Compound & Space group & Method & Refractive index & Birefringence & experimental value \\
\hline
NaRaCoH6 (sodium radium cobalt hydride) & F-43m & r2SCAN, of the electrons alone, at long wavelengths & 1.859 & 0.000 & - \\
SrHgF4 (strontium mercury fluoride) & I41/amd & r2SCAN, of the electrons alone & 1.638 & 0.014 & - \\
Na2LiAlF6 & P21/c & r2SCAN, of the electrons alone, at long wavelengths & 1.379 & 0.001 & - \\
BaSrHf2O6 (barium strontium hafnium oxide) & Imm2 & r2SCAN, of the electrons alone, at long wavelengths & 2.052 & 0.010 & - \\
Cs2SrP2O7 & C2/c & r2SCAN, of the electrons alone, at long wavelengths & 1.620 & 0.031 & - \\
Cs4Cu3Cd5Sb15 (cesium copper cadmium antimonide) & R3 & r2SCAN, of the electrons alone, at long wavelengths & 3.879 & 0.056 & - \\
AgSbO3 & Fd-3m & r2SCAN, of the electrons alone & 2.061 & 0.000 & - \\
RbVMoO6 (rubidium vanadium molybdenum oxide) & Pnma & r2SCAN, of the electrons alone, at long wavelengths & 1.882 & 0.274 & - \\
perovskite KMgF3 & Pm-3m & r2SCAN, of the electrons alone, at long wavelengths & 1.423 & 0.000 & refractive index 1.404 (at 632.8 nm) \\
Ac2Zr3O9 & P-1 & r2SCAN, of the electrons alone, at long wavelengths & 2.129 & 0.080 & - \\
LiBaIrH6 (lithium barium iridium hydride) & R3m & r2SCAN, of the electrons alone, at long wavelengths & 1.880 & 0.052 & - \\
CsTaF6 (cesium tantalum fluoride) & Pa-3 & r2SCAN, of the electrons alone, at long wavelengths & 1.435 & 0.000 & - \\
KNaMg2F6 (potassium sodium magnesium fluoride) & R3 & r2SCAN, of the electrons alone, at long wavelengths & 1.399 & 0.001 & - \\
Na2(ClO4)Cl & P4/nmm & r2SCAN, of the electrons alone, at long wavelengths & 1.489 & 0.009 & - \\
Li2SiN2 & I-42d & r2SCAN, of the electrons alone, at long wavelengths & 2.049 & 0.142 & - \\
BaPb2F6 (barium lead fluoride) & Immm & r2SCAN, of the electrons alone, at long wavelengths & 1.687 & 0.006 & - \\
MgBe4S5 (magnesium beryllium sulfide) & P21 & r2SCAN, of the electrons alone & 2.172 & 0.019 & - \\
NaSbP2Se6 & P21 & r2SCAN, of the electrons alone, at long wavelengths & 2.632 & 0.169 & - \\
Li4SrGe2O7 & Cc & r2SCAN, of the electrons alone, at long wavelengths & 1.715 & 0.033 & - \\
LiTaF6 (lithium tantalum fluoride) & R-3 & r2SCAN, of the electrons alone, at long wavelengths & 1.458 & 0.002 & - \\
LiSbPoO6 & P312 & r2SCAN, of the electrons alone & 1.991 & 0.329 & - \\
MgSnF6 (magnesium tin fluoride) & Fm-3m & PBEsol, of the electrons alone & 1.403 & 0.000 & - \\
Sc2(SCN)4S & C2/m & LDA, of the electrons alone, at long wavelengths & 2.391 & 0.842 & - \\
LiAg(SO4)2 & P21/c & r2SCAN, of the electrons alone, at long wavelengths & 2.145 & 0.993 & - \\
La5Sc3O12 (lanthanum scandium oxide) & P-1 & r2SCAN, of the electrons alone, at long wavelengths & 2.132 & 0.060 & - \\
Li2WO4 (lithium tungsten oxide) & Pnma & r2SCAN, of the electrons alone, at long wavelengths & 1.736 & 0.072 & Li2WO4 (R-3): refractive index 1.658 (powder, at 589 nm, in the basal plane, grain immersion) \\
TlPd2S3 & R-3m & r2SCAN, of the electrons alone, at long wavelengths & 3.550 & 0.653 & - \\
LiSbF6 & Fm-3m & r2SCAN, of the electrons alone, at long wavelengths & 1.365 & 0.000 & - \\
InCl (indium chloride) & Cmcm & r2SCAN, of the electrons alone, at long wavelengths & 2.423 & 0.270 & - \\
alpha-TeO2 & - & r2SCAN, of the electrons alone, at long wavelengths & 2.239 & 0.141 & refractive index 2.26 (at 633 nm), size of the birefringence 0.16 (paratellurite, single crystal, at 589 nm) \\
TlBa2AgTe4 (thallium barium silver telluride) & I-42m & r2SCAN, of the electrons alone & 3.169 & 0.391 & - \\
BiRuTe (bismuth ruthenium telluride) & P21/c & r2SCAN, of the electrons alone, at long wavelengths & 5.035 & 0.417 & - \\